formula & space group & system & measured & method & remark & Sommerfeld coefficient γ [mJ/(mol K²)] \\
\hline
cubic HfZr$_3$Ti$_4$Mn$_4$Ru$_4$ & P$\bar{4}$3m & - & - & PBEsol+DMFT & - & 48.56 \\
Sc4Zr3TiCo8 & Pm-3m & - & - & PBEsol+DMFT & - & 57.54 \\
orthorhombic BaSrRu$_2$O$_6$ & Imm2 & [001] axis strained uniaxially by +1.5% & - & PBEsol+DMFT & - & 72.55 \\
Zr2FeIr2CoAl2 & P-4m2 & on the lattice of Ti2FeIr2CoAl2 & - & PBEsol+DMFT & - & 14.088 \\
tetragonal CaCo$_2$Sb$_2$(100) & I4/mmm & thickness t = 8.5 Å & - & PBEsol+DMFT & - & 39.705 \\
orthorhombic CoAl$_2$ & Cmcm & - & - & PBEsol+DMFT & - & 4.356 \\
trigonal CrTi$_2$MoN$_4$(11$\bar{2}$0) & P3m1 & thickness t = 4.2 Å & - & PBEsol+DMFT & - & 22.536 \\
monoclinic IrNiAg$_3$Pt$_2$ & Cm & at the lattice parameters of IrNiCu$_2$Ag$_3$ & - & PBEsol+DMFT & - & 29.302 \\
TaRh & - & (001) surface slab, thickness ≈ 11 Å, indexed as {0001} in the underlying hexagonal cell, Cu substituted for the outermost Rh & - & PBEsol+DMFT & doubtful: the cells may differ in a second way, such as a distortion that only some of them made, so their differences needn't come from the stated change & 4.528 \\
tetragonal LaCoNiP$_2$ & I$\bar{4}$m2 & - & - & PBEsol+DMFT & - & 20.400 \\
tetragonal BaPbTiNbO$_6$ & I4/mmm & at 4.5 GPa & - & PBEsol+DMFT & - & 8.01 \\
cubic CoNi$_3$Se$_4$ & P$\bar{4}$3m & (110) in-plane biaxial strain of -1% & - & PBEsol+DMFT & - & 30.752 \\
tetragonal Hf$_5$NbAu$_2$ & P$\bar{4}$m2 & - & - & PBEsol+DMFT & - & 16.800 \\
monoclinic Fe$_2$GaB$_2$ & P2/m & - & - & PBEsol+DMFT & - & 28.505 \\
orthorhombic Zr$_3$NbTi$_2$Ge$_4$ & Amm2 & - & - & PBEsol+DMFT & - & 22.80 \\
cubic elemental iron (Fe) & Fm$\bar{3}$m & (111) surface plane, thickness t = 5.9 Å & - & PBEsol+DMFT & - & 8.112 \\
tetragonal Zr$_2$Ti$_2$PbAs & I4mm & - & - & PBEsol+DMFT & - & 14.232 \\
orthorhombic V$_2$Fe$_3$Pt$_3$ & C222 & - & - & PBEsol+DMFT & - & 75.096 \\
hexagonal NiIn & P6/mmm & at the lattice parameters of CuIn & - & PBEsol+DMFT & - & 3.114 \\
tetragonal La$_4$Ni$_8$CuAgSb$_6$ & I$\bar{4}$2m & - & - & PBEsol+DMFT & - & 33.54 \\
tetragonal Ir$_3$Co$_2$ & I4/mmm & - & - & PBEsol+DMFT & - & 31.545 \\
Sc4TiIn5 & P4/mmm & - & - & PBEsol+DMFT & - & 34.83 \\
ThCr2Si2-type BaPd$_2$As$_2$ & - & at 3 GPa & BaPd2As2 (I4/mmm): Sommerfeld coefficient = 6.1 mJ/(mol K²) (by heat capacity, on single crystals) & PBEsol+DMFT & - & 4.785 \\
Pd3NiZn2 & Cmmm & - & - & PBEsol+DMFT & - & 27.090 \\
tetragonal SrRhFeB$_2$ & I$\bar{4}$m2 & - & - & PBEsol+DMFT & - & 11.050 \\
orthorhombic Re$_{13}$Fe$_3$ & Amm2 & - & - & PBEsol+DMFT & - & 48.53 \\
TaMoC2 & P-6m2 & 2 + 2 superlattice & - & PBEsol+DMFT & - & 3.452 \\
monoclinic BaNiSn & C2/m & - & - & PBEsol+DMFT & - & 5.448 \\
tetragonal Hf$_3$TaFe$_4$ & P4/mmm & - & - & PBEsol+DMFT & - & 23.128 \\
monoclinic CrWB$_8$ & P2/m & m/n superlattice, m = 1, n = 1 & - & PBEsol+DMFT & - & 2.86 \\
monoclinic TiSnS$_2$Se$_2$ & Pm & - & - & PBEsol+DMFT & - & 3.252 \\
tetragonal Ru$_2$AlP & P4/mmm & - & - & PBEsol+DMFT & - & 1.604 \\